Cm(OH)3 (P63/m) by r2SCAN → effective hole mass parallel to the ab plane 16 m_0, c-axis hole effective mass 5.4 m_0
La2YO3 (C2/m), (10-1) surface by r2SCAN+rVV10 → work function φ 2.82 eV
BaInAs (Pnma) by r2SCAN → formation enthalpy -1.02 eV/atom
Y2Ni9In (Cmmm) by r2SCAN → magnetization 0.13 T, spin polarisation P(EF) -45 %
CuInGeSe4 (I-4) by HSE06 → high-frequency dielectric constant 7.37, refractive index 2.72, Δn 0.045, normal-incidence reflectivity from ε∞ 0.213, electronic polarizability 28.5 Å³ per formula unit
ZnMn2Se4 (Fd-3m) by r2SCAN + SOC → orbital moment of Mn for a-axis magnetisation 0.015 Bohr magnetons, orbital moment of Se for a-axis magnetisation 0.009 Bohr magnetons
SrLuCuS3 (Cmcm), vacancy on the Sr sublattice by r2SCAN with HSE06 band edges (remark: further charges may be stable) → no. of unpaired electrons for defect charge -1 1, no. of unpaired electrons for defect charge -2 0.00
BaVO2(SeO3)F (Pbca) by r2SCAN → shear modulus 24.0 GPa, tensile modulus 60.9 GPa, Poisson's ratio (μ) 0.27, theoretical density 4.36 g/cm3, K 43.3 GPa, A^U 0.25
MgZrIn (P4/nmm) by HSE06 → formation enthalpy -0.16 eV/atom
Ga3O3N (R-3m) by r2SCAN → effective hole mass parallel to the ab plane 1.9 m_0, c-axis hole effective mass 14 m_0
Ca2LaAgF8 (I4/mmm) by r2SCAN → formation enthalpy -3.78 eV/atom
Zr2V4Ga3N3 (C2/c) by r2SCAN → log-log slope of magnetic moment versus volume 5.53, K 150 GPa
ZnPtO3 (R-3) by r2SCAN → shear modulus 41 GPa, tensile modulus 116 GPa
C6H16I2N2Pd (C2/c) by r2SCAN+rVV10 → energy above the ground-state hull 138 meV/atom, cohesion energy 3.90 eV/atom, theoretical density 2.75 g/cm3, SOC-corrected formation energy -0.177 eV/atom
PbAlO(BO3) (Pnma), (100) facet, terminated by O (out of 3 O), with B, 2 O (out of 3 O) and O beneath, from the bulk band edges by r2SCAN → conduction band minimum below the vacuum level 3.75 eV
MnRhP (P-62m) by r2SCAN → net spin moment 0.00 Bohr magnetons per atom [observed: saturation moment per atom = 1.067 μB (single crystal, 2 K, SQUID magnetometry)]
Pt2HfSn (Cmcm) by r2SCAN → electric field gradient (EFG) Vzz at tin nuclei 12.9 ×10²¹ V/m², (Vxx − Vyy)/Vzz at the Sn site 0.80
Pu2N2Te (I4/mmm) by r2SCAN → bandgap calculated with spin–orbit coupling (SOC) 0.00 eV
CaGeO3 perovskite (Pnma), Li on Ca's site by DD-RSH-CAM (remark: further charges may be stable) → trap level Et − Ev (1+/1-) 1.69 eV, trap depth Ec − Et (1+/1-) 3.49 eV
SrCaTi2O6 (Pmc21), valence-band holes by HSE06 + SOC → thermoelectric power (TEP) at 900 K with doping of 1e+18 per cubic centimetre 872 uV/K, thermoelectric power (TEP) at 900 K with doping of 1e+19 per cubic centimetre 674 uV/K, thermoelectric power (TEP) at 900 K with doping of 1e+20 per cubic centimetre 475 uV/K, thermoelectric power (TEP) at 900 K with doping of 1e+21 per cubic centimetre 278 uV/K
baddeleyite-type hafnium oxide, complex formed by a N-for-O substitution and a N-for-O substitution by PBE0 → trap level Et − Ev (4+/3+) 1.71 eV, trap level Et − Ev (3+/2+) 2.47 eV, trap level Et − Ev (2+/1+) 2.90 eV, trap level Et − Ev (1+/2-) 3.00 eV
Ni7Sn3 (C2/m) by r2SCAN → nickel 3d density of states at the Fermi energy per eV per nickel atom 0.56, tin 5s density of states at the Fermi energy per eV per tin atom 0.045, tin 5p density of states at the Fermi energy per eV per tin atom 0.26
AgCrP2S6 (silver chromium thiophosphate) (P-31c) by r2SCAN → shear modulus 13 GPa, tensile modulus 32 GPa
MgAuGa (P-62m) by r2SCAN → mean vibrational wavenumber of the Mg sublattice 204 cm^-1, mean vibrational wavenumber of the Au sublattice 77 cm^-1, mean vibrational wavenumber of the Ga sublattice 135 cm^-1
Rb2BaPbBr6 (P21/c) by r2SCAN+rVV10 → number of 4p electrons per rubidium atom in filled states 6.0, occupied Rb 4p band center relative to the valence band maximum -9.36 eV, number of 5p electrons per barium atom in filled states 6.0, occupied Ba 5p band center relative to the valence band maximum -11.39 eV, number of 6s electrons per lead atom in filled states 2.0, occupied Pb 6s band center relative to the valence band maximum -6.07 eV
Cu2CdSnTe2Se2 (Fmm2), valence-band holes by r2SCAN + SOC (remark: The undoped crystal's own electrons and holes change the coefficient by 10 μV/K or more up to 10¹⁹ per cm³ at 300 K, up to 10²⁰ at 600 K and up to 10²⁰ at 900 K, and the second set's often at heavier doping and lower temperature too. Those values, of which some even have their sign reversed, hang on the overlap, and on giving electrons and holes the same relaxation time. r2SCAN can close a real gap. HSE06 gives these bands a gap of 0.39 eV) → thermoelectric power (TEP) at 300 K with doping of 1e+18 per cubic centimetre -11 uV/K, thermoelectric power (TEP) at 300 K with doping of 1e+19 per cubic centimetre 46 uV/K, thermoelectric power (TEP) at 300 K with doping of 1e+20 per cubic centimetre 96 uV/K, thermoelectric power (TEP) at 300 K with doping of 1e+21 per cubic centimetre 47 uV/K
Li7Ca2CuN4 (Imm2) by HSE06 → computed bandgap 1.39 eV
NbV3Sn2C2 (P3m1) by r2SCAN → DOS at EF with SOC 0.54 per eV per atom
CdGa4Sb4S (R3m), electrons by r2SCAN + SOC (remark: The undoped crystal's own electrons and holes change the coefficient by 10 μV/K or more up to 10¹⁸ per cm³ at 600 K and up to 10¹⁹ at 900 K, and the second set's often at heavier doping and lower temperature too. Those values hang on the gap, and on giving electrons and holes the same relaxation time. r2SCAN usually makes a gap too narrow. HSE06 gives these bands a gap of 0.55 eV) → thermoelectric power (TEP) at 900 K with doping of 1e+18 per cubic centimetre -141 uV/K, thermoelectric power (TEP) at 900 K with doping of 1e+19 per cubic centimetre -198 uV/K, thermoelectric power (TEP) at 900 K with doping of 1e+20 per cubic centimetre -155 uV/K
V3Se4 (C2/m), vanadium 2p core state, reference: vanadium, in space group 229 by r2SCAN → core-level binding energy referenced to the Fermi level 512.63 eV, core-level binding energy shift 0.53 eV, initial-state shift 0.19 eV, core-hole screening contribution to the binding energy shift 0.35 eV
Zn3In2O6 (R3m), +3% biaxial (0001) strain at constant perpendicular cell length by HSE06 → wavenumber of the lowest-lying optical phonon at the Brillouin zone centre (negative if imaginary) 58.34 cm^-1
Be2Te7Cl6 (Pnnm), vacancy on the Cl sublattice, Wyckoff position 8h (0.14, 0.15, 0.15), chemical potentials set by the host's decomposition phases by r2SCAN+rVV10 with HSE06 band edges → energy of formation for net charge +1 with the electron chemical potential at the VBM 0.35 eV, energy of formation for net charge -1 with the electron chemical potential at the VBM 2.27 eV